Calculated properties

r²SCAN predicts that ScRuRhGa intermetallic in Pmmm has a modulus of elasticity in shear of 79.2 GPa, a modulus of elasticity in tension of 208 GPa, a Poisson's ratio of 0.31, a mass density of 8.98 g/cm^3, a bulk modulus −V(∂P/∂V) of 182 GPa and an A^U of 0.19. PET-OMAD-S (machine-learned potential) predicts that NbTi2Ru3 intermetallic in P4/mmm has a bulk modulus of 217 GPa. r2SCAN+rVV10 predicts that Tl2TeI6 in P21/c has a calculated band gap Eg of 1.67 eV. Measurements on it find an optical gap of 1.47 eV (optical). HSE06 gives ordered Si0.5Ge0.4Sn0.1 in Imm2 (uniaxially strained by +2.4% along [001], zero transverse strain) a calculated direct band gap of 0.771 eV, an energy relative to the unstrained structure of 5.372 meV atom⁻¹ and a uniaxial stress (tension positive) of 3.311 GPa.